PBEsol, harmonic, at constant volume predicts that eta-MgZn₂ has a PBEsol harmonic phonon heat capacity CV at 298 K of 71.1 J/(mol K). In experiments on it, the heat capacity is 75 J/(mol K) (290 to 373 K, mean over 17-100 C).
GGA-PBEsol gives trigonal AlBP₂ (P3m1, trigonal) a lowest q = 0 optical phonon frequency ν_opt (minus sign if imaginary) of 120.0 1/cm, an orientation-averaged linear thermal expansion coefficient αL(300 K) of 3.203 10⁻⁶/K, a linear thermal expansion coefficient perpendicular to the c axis at room temperature of 4.256 10⁻⁶/K, a linear expansion coefficient α∥c at room temperature of 1.096 10⁻⁶/K, a heat-capacity-weighted average of the mode Grüneisen parameters at room temperature of 0.521 and a Cp at room temperature of 74.68 J/(mol K).
PET-OMAD-S (machine-learned potential) predicts that hexagonal AlB₂ (P6/mmm, hexagonal) has an orientation-averaged linear thermal expansion coefficient αL(300 K) of 11.81 10⁻⁶/K, a heat-capacity-weighted average of the mode Grüneisen parameters at room temperature of 2.030, a Cp at room temperature of 48.90 J/(mol K) and a third-law entropy at 298.15 K of 35.31 J/(mol K). In experiments on it, the heat capacity is 43.64 J/(mol K) (AlB2 type) and the standard entropy is 34.73 J/(mol K) (298.15 K).
PET-OMAD-S (machine-learned potential) gives AlB2-type B₂V (P6/mmm, hexagonal) a third-law entropy at 298.15 K of 31.77 J/(mol K). Experimentally, B2V (P6/mmm) has a standard entropy of 30.12 J/(mol K) (298.15 K).
GGA-PBEsol gives α-Ti (P6₃/mmc, hexagonal) a lowest q = 0 optical phonon frequency ν_opt (minus sign if imaginary) of 126.7 1/cm, an orientation-averaged linear thermal expansion coefficient αL(300 K) of 7.452 10⁻⁶/K, a heat-capacity-weighted average of the mode Grüneisen parameters at room temperature of 1.105, a Cp at room temperature of 24.31 J/(mol K) and a third-law entropy at 298.15 K of 31.73 J/(mol K). Measurements on Ti (P63/mmc) find a linear thermal expansion coefficient of 8.9 10⁻⁶/K (hcp, 293 to 473 K), a Grüneisen parameter of 1.2, a heat capacity of 25 J/(mol K) (α (hcp), 298 K) and a standard entropy of 31 J/(mol K) (hexagonal).
PBEsol, harmonic gives Co2VO4 (Fd-3m) a PBEsol first phonon gap edge ratio (upper/lower, 1 if gapless) of 1.51, a zero-point vibrational energy calculated with PBEsol of 59.6 meV per atom, a phonon entropy at 298 K calculated with the PBEsol functional of 151.9 J/(mol K) and a PBEsol harmonic phonon heat capacity CV at 298 K of 140.0 J/(mol K).
PBEsol, harmonic, at constant volume gives trigonal Li₃Sb₂Sc (P3̄m1, trigonal) (element: Sb) a PBEsol harmonic phonon heat capacity CV at 298 K of 133.2 J/(mol K).
a learned potential, harmonic, on a structure that the potential relaxed and DFT didn't gives monoclinic O₁₈Se₂Te₇ (C2, monoclinic) a first phononic band gap edge ratio from a machine-learned interatomic potential (upper/lower, 1 when there is no gap) of 1.04, a zero-point vibrational energy (ZPVE) from a machine-learning interatomic potential of 63.3 meV per atom and a S_vib (298 K, MLIP) of 626 J/(mol K).
GGA-PBEsol predicts that tetragonal Al₂GaN₃ (I4/mmm, tetragonal) has a lowest q = 0 optical phonon frequency ν_opt (minus sign if imaginary) of 202.9 1/cm, a linear expansion coefficient α∥c at room temperature of 8.510 10⁻⁶/K, a Cp at room temperature of 106.98 J/(mol K) and a third-law entropy at 298.15 K of 80.46 J/(mol K).
GGA-PBEsol gives Cd2ZnSe3 (I-4m2) a lowest q = 0 optical phonon frequency ν_opt (minus sign if imaginary) of 41.37 1/cm, an orientation-averaged linear thermal expansion coefficient αL(300 K) of 5.270 10⁻⁶/K, a heat-capacity-weighted average of the mode Grüneisen parameters at room temperature of 0.581, a Cp at room temperature of 144.06 J/(mol K) and a third-law entropy at 298.15 K of 245.46 J/(mol K).
PBEsol, harmonic gives KMo3Te3 (P63/m) a PBEsol first phonon gap edge ratio (upper/lower, 1 if gapless) of 1.05, a zero-point vibrational energy calculated with PBEsol of 27.6 meV per atom and a phonon entropy at 298 K calculated with the PBEsol functional of 261.1 J/(mol K).
r²SCAN+rVV10, harmonic, at constant volume predicts that triclinic B₃DyO₆ (P1, triclinic) has a Cv (r2SCAN, harmonic, T = 298 K) of 138 J/(mol K).
PET-OMAD-S (machine-learned potential) predicts that TiVC2 (P4/mmm) has a lowest q = 0 optical phonon frequency ν_opt (minus sign if imaginary) of 278.8 1/cm, an orientation-averaged linear thermal expansion coefficient αL(300 K) of 9.261 10⁻⁶/K, a linear thermal expansion coefficient perpendicular to the c axis at room temperature of 10.01 10⁻⁶/K, a linear expansion coefficient α∥c at room temperature of 7.754 10⁻⁶/K, a heat-capacity-weighted average of the mode Grüneisen parameters at room temperature of 2.273 and a Cp at room temperature of 70.44 J/(mol K).
a learned potential, harmonic, at constant volume, on a structure that the potential relaxed and DFT didn't gives orthorhombic GdK₅O₄ (Pmmn, orthorhombic) a MLIP harmonic CV(298 K) of 226 J/(mol K).
PET-MAD, harmonic (on a structure that the potential relaxed and DFT didn't) predicts that rhombohedral Na₃O₈Sc₄Ti₂ (R3̄m, rhombohedral) (element: Ti) has a first phononic band gap edge ratio from a machine-learned interatomic potential (upper/lower, 1 when there is no gap) of 1, a zero-point vibrational energy (ZPVE) from a machine-learning interatomic potential of 60.0 meV per atom, a S_vib (298 K, MLIP) of 314 J/(mol K), a MLIP harmonic CV(298 K) of 343 J/(mol K), a MLIP-predicted mean titanium phonon frequency of 225 1/cm and an rms displacement of Ti along one axis at 298 K from a machine-learned potential of 0.068 angstrom.
self-consistent phonons (a learned potential corrected by PBEsol, on DFT's structure as the potential relaxed it when warm) gives L21 AlHfPd₂ (temperature: 300) a SCPH phonon entropy at room temperature using a machine-learned potential corrected to PBEsol of 155.6 J/(mol K).
a learned potential, harmonic, at constant volume, on a structure that the potential relaxed and DFT didn't predicts that tetragonal CrFO₄S (I4̄, tetragonal) has a MLIP harmonic CV(298 K) of 111.3 J/(mol K).
r²SCAN, harmonic predicts that YNiH4 (Cmcm) (element: Ni) has a r2SCAN ratio of the top to the bottom of the first phonon gap (1 if gapless) of 1.75, a zero-point energy (r2SCAN) of 136.7 meV per atom, an entropy of lattice vibrations at 298 K at the r2SCAN level of 78.0 J/(mol K), a centroid of the Ni-projected phonon DOS calculated with r2SCAN of 173 1/cm, a r²SCAN average force constant of nickel of 163 N/m and an RMS displacement of Ni along one axis at 0 K (r2SCAN) of 0.0453 angstrom.
PET-OMAD-S (machine-learned potential) predicts that L12 AuCu₃ (at 8 GPa) has a lowest q = 0 optical phonon frequency ν_opt (minus sign if imaginary) of 132.9 1/cm, an orientation-averaged linear thermal expansion coefficient αL(300 K) of 12.35 10⁻⁶/K, a heat-capacity-weighted average of the mode Grüneisen parameters at room temperature of 2.323, a Cp at room temperature of 96.84 J/(mol K) and a third-law entropy at 298.15 K of 135.16 J/(mol K). As measured, Cu0.75Au0.25 (Pm-3m) at ambient pressure has a heat capacity of 24.5 J/(mol K) (298.15 K, isothermal calorimetry) and a standard entropy of 37.15 J/(mol K) (S(298.15 K) - S(0) from isothermal calorimetry). As measured, AuCu3 (AuCu3 I, ordered, Pm-3m) at ambient pressure has a linear thermal expansion coefficient of 15.9 10⁻⁶/K (293 K).
a learned potential, quasi-harmonic to first order, at constant pressure, on a structure that the potential relaxed and DFT didn't gives cubic CuS₄Sc₂ (Fd3̄m, cubic) a constant-pressure heat capacity at room temperature from a machine-learning potential of 158.9 J/(mol K).
a learned potential, harmonic, at constant volume, on a structure that the potential relaxed and DFT didn't gives Tc3Al (P63/mmc) a MLIP harmonic CV(298 K) of 92.8 J/(mol K).
a learned potential, harmonic, at constant volume, on a structure that the potential relaxed and DFT didn't predicts that monoclinic Al₂KNaO₁₆Si₆ (Cm, monoclinic) has a MLIP harmonic CV(298 K) of 406 J/(mol K).
PBEsol, harmonic, at constant volume predicts that zincblende SZn has a PBEsol harmonic phonon heat capacity CV at 298 K of 45.0 J/(mol K). Experiment gives it a heat capacity of 45.4 J/(mol K) (sphalerite, 298 K).
PBEsol, quasi-harmonic to first order, at constant pressure, with the electrons' part, if any predicts that cubic Cu₂P (Fm3̄m, cubic) has an isobaric heat capacity Cp at room temperature (PBEsol) of 72.0 J/(mol K).
PBEsol, quasi-harmonic to first order, at constant pressure, with the electrons' part, if any predicts that hexagonal Sb₃SiZr₅ (P6₃/mcm, hexagonal) has an isobaric heat capacity Cp at room temperature (PBEsol) of 216.0 J/(mol K).
PBEsol, harmonic predicts that antiperovskite Ca₃GeN has a PBEsol first phonon gap edge ratio (upper/lower, 1 if gapless) of 1, a zero-point vibrational energy calculated with PBEsol of 36.4 meV per atom, a phonon entropy at 298 K calculated with the PBEsol functional of 158.0 J/(mol K) and a PBEsol harmonic phonon heat capacity CV at 298 K of 114.0 J/(mol K).
PET-OMAD-S (machine-learned potential) gives rocksalt SSc (at 2.5 GPa) an orientation-averaged linear thermal expansion coefficient αL(300 K) of 10.92 10⁻⁶/K, a heat-capacity-weighted average of the mode Grüneisen parameters at room temperature of 1.705, a Cp at room temperature of 44.74 J/(mol K) and a third-law entropy at 298.15 K of 48.72 J/(mol K).
r²SCAN+rVV10, harmonic gives hexagonal AuBa₂N (P6₃/mmc, hexagonal) a r2SCAN ratio of the top to the bottom of the first phonon gap (1 if gapless) of 1.13, a zero-point energy (r2SCAN) of 21.6 meV per atom and an entropy of lattice vibrations at 298 K at the r2SCAN level of 188.4 J/(mol K).
PBEsol, quasi-harmonic to first order, at constant pressure predicts that tetragonal AlCa₂LaO₅ (P4mm, tetragonal) has an isobaric heat capacity Cp at room temperature (PBEsol) of 186.3 J/(mol K).
a learned potential, harmonic, on a structure that the potential relaxed and DFT didn't predicts that tetragonal F₄SrTl₂ (I4/mmm, tetragonal) has a first phononic band gap edge ratio from a machine-learned interatomic potential (upper/lower, 1 when there is no gap) of 1, a zero-point vibrational energy (ZPVE) from a machine-learning interatomic potential of 31.2 meV per atom and a S_vib (298 K, MLIP) of 254.1 J/(mol K).
GGA-PBE predicts that cubic Nb (Im3̄m, cubic) has an orientation-averaged linear thermal expansion coefficient αL(300 K) of 7.819 10⁻⁶/K, a heat-capacity-weighted average of the mode Grüneisen parameters at room temperature of 1.756, a Cp at room temperature of 25.23 J/(mol K) and a third-law entropy at 298.15 K of 36.50 J/(mol K). In experiments on it, the linear thermal expansion coefficient is 7.3 10⁻⁶/K (bcc, 298 K), the Grüneisen parameter is 1.59 (bcc), the heat capacity is 25 J/(mol K) (bcc, 273 K) and the standard entropy is 36 J/(mol K) (cubic, 298 K).
PET-OMAD-S (machine-learned potential) gives tetragonal BGaP₂ (P4̄m2, tetragonal) a third-law entropy at 298.15 K of 75.16 J/(mol K).